DFT results

MACE-MPA-0 (machine-learned potential) predicts that the (010) surface of V4Ni2P3 (Amm2) (20.9 Å film) has a γ_surf of 1.9 J m-2. DFT (r2SCAN) gives uranium oxide selenide (P4/nmm) a Vzz at the O nucleus of 0.39 ×10²¹ V/m², an electric field gradient asymmetry η at the oxygen nucleus of 0.00, an O quadrupolar coupling constant CQ (absolute value) of 0.242 MHz, an O NQR frequency ν_NQR (highest line) of 0.073 MHz, a Vzz at the Se nucleus of -5.90 ×10²¹ V/m² and an electric field gradient asymmetry η at the selenium nucleus of 0.00. r2SCAN+rVV10 gives Cs2LiRuCl6 (P-3m1) a lattice vibrational free energy at 50 K of 29 meV atom⁻¹, a lattice vibrational free energy at 100 K of 23 meV atom⁻¹, a lattice vibrational free energy at 200 K of 0.0 meV atom⁻¹, a lattice vibrational free energy at 298 K of -33 meV atom⁻¹, a lattice vibrational free energy at 600 K of -179 meV atom⁻¹ and a lattice vibrational free energy at 1000 K of -432 meV atom⁻¹. PBEsol+DMFT at 600 K with a fixed double counting predicts that Ti2MnNiSi2 (P21/m) (double counting: fixed, bands: pbesol, kelvin: 600) has a share of the density of states projected onto magnetic ions at the poorer gap edge in dynamical mean-field theory (0 if there is no gap or a wide band sets it) of 0.00 %. hybrid DFT (HSE06) predicts that GaSiPN4 (Cc) has a calculated minimum direct energy gap of 5.79 eV. DFT (r2SCAN) predicts that PHS2 (1 2 0) (Pna21) has a γ_surf of 0.1 J m-2. DFT (r2SCAN) predicts that Li2MgTiO4 (I-4m2) has an average volume per atom of 9 Å³ per atom. DFT (r2SCAN) predicts that Mn2Hg5 (P4/mbm) has a spectral extent of optical hyperbolicity of 0.00 eV and an average interband ε₂ between 800 and 2500 nm of 55. DFT (r2SCAN) predicts that Yb3Ni13B2 (P6/mmm) has a ρ of 9.69 g/cc. r2SCAN+U+rVV10 shifted to the HSE06 gap predicts that CrSiF6·4H2O (P21/c) has an E_onset (direct absorption, α = 1/μm) of 4.62 eV, a calculated optical absorption onset relative to Eg of 0.05 eV, an E_onset (direct absorption, α = 10/μm) of 8.76 eV, a direct absorption coefficient at 589 nm of 0.00 per μm and an ideal solar conversion efficiency of a 0.5 micron thick PV cell without phonon-assisted absorption of 0.0 %. DFT (r2SCAN) gives Nb2AuAl (I4/mmm) a R(450 nm) of 55 %, a R(550 nm) of 54 %, a R(633 nm) of 56 % and a R(650 nm) of 56 %. hybrid DFT (HSE06) predicts that Li4Tc2ON4 (Pmma) has a formation enthalpy of -0.8 eV per atom. DFT (PBEsol) predicts that NaLi2Zr3Rh3Sn3 (Imm2) (at 3 GPa) has a lowest zone-center optical phonon frequency (negative if imaginary) of 101.1 1/cm. SevenNet-0+D3(BJ) (machine-learned potential) gives yttrium oxide chloride (Pmmn) a formation enthalpy of -3.2 eV per atom. When YOCl (P4/nmm) is measured, the formation enthalpy is -1020 kJ/mol (powder, 298 K, oxide melt drop solution calorimetry). DFT (r2SCAN) gives AgBiSCl2 (Cmcm) a separation ΔE between the top valence band and the next lower band at the hole band edge of 0.50 eV. r2SCAN+rVV10 with HSE06 band edges predicts that a fluorine atom occupying a selenium lattice site in Zn2SnSe4 (I-4) has a zero-phonon line (ZPL) for hole capture at q = 0 of 0.94 eV, a relaxation energy E_rel (hole capture, initial charge 0) of 0.67 eV, an average phonon energy for hole capture in charge state 0 of 11 meV, a Huang–Rhys factor (lower bound) for hole capture in the 0 charge state of 59.2 and a classical barrier for nonradiative hole capture in charge state 0 of 0.03 eV. r2SCAN+rVV10 predicts that amorphous B0.389C0.284N0.326:H (5 at.% H, ρ = 2.925 g/cm³) (remark: a learned potential made the glass; the glass is under strong stress) has a system pressure of 11.7 GPa. r2SCAN+rVV10 gives CsAuBr6 (P-1) a calculated band-gap energy of 1.3 eV. DFT (r2SCAN) gives Na3Ce2CrS6 (C2/m) a g(EF) of 0.35 per eV per atom. DFT (r2SCAN) gives CuSc2InS4 (Cmcm) a formation enthalpy of -1.5 eV per atom. DFT (r2SCAN) predicts that Mg3Pd2Zn4 (C2/m) has a bulk elastic modulus of 80 GPa. r2SCAN+U+rVV10 shifted to the HSE06 gap predicts that KTlVCl4 (I4mm) has an E_onset (direct absorption, α = 1/μm) of 4.00 eV, a calculated optical absorption onset relative to Eg of 0.18 eV, an E_onset (direct absorption, α = 10/μm) of 5.49 eV, a direct absorption coefficient at 589 nm of 0.00 per μm and an ideal solar conversion efficiency of a 0.5 micron thick PV cell without phonon-assisted absorption of 0.0 %. DFT (r2SCAN) gives Ir3SnPb2 (R32) an average volume per atom of 20 Å³ per atom. DFT (r2SCAN) predicts that the (11-20) surface of In3Te (R-3m) (4.1 Å film) has a γ_surf of 0.3 J m-2. DFT (r2SCAN) predicts that FeRuPt14 (Amm2) has a density of states at the Fermi level with spin-orbit coupling of 1.23 per eV per atom and an E_coh with spin-orbit coupling of 5.20 eV per atom. DFT (r2SCAN) predicts that RbNbF5 (C2/c) has a spontaneous magnetization of 0.090 T. r2SCAN+rVV10 predicts that pentavanadium trisilicide (I4/mcm) has a formation enthalpy of -0.6 eV per atom. In the lab, it shows a formation enthalpy of -472 kJ/mol, or -0.6115 eV/atom (powder, calorimetry). MACE-MPA-0 (machine-learned potential) predicts that MoMn3 (Cmcm) has a bulk elastic modulus of 126 GPa. DFT (PBEsol) predicts that RbNa2Au3Bi2 (R-3m) has a unit-cell parameter a of 5.820 angstrom, a cell length c of 22.12 angstrom, a ρ of 8.753 g/cc, an avg. NN distance rNN of 2.994 angstrom and a mean separation ⟨d⟩ between bismuth and its 3 closest neighbors of 2.794 angstrom. DFT (r2SCAN) gives SrPmAgS3 (P21/m) a conduction-band effective mass along b of 0.33 m0, an effective electron mass at 3° to the a direction of 0.42 m0 and an electron effective mass at 3° from the normal to the ab plane of 2.8 m0. DFT (r2SCAN) predicts that olivine lithium zinc chloride has an E_hull of 0.0 meV atom⁻¹, an E_coh per atom of 3.18 eV per atom and a ρ of 2.57 g/cc. DFT (r2SCAN) predicts that Bi2In4S9 (P-3c1) has a band gap pressure coefficient of 16.9 meV/GPa, a calculated band gap volume deformation potential of -1.28 eV, a calculated V(∂Eg^dir/∂V) of -1.62 eV and a hydrostatic bulk modulus of 75.9 GPa.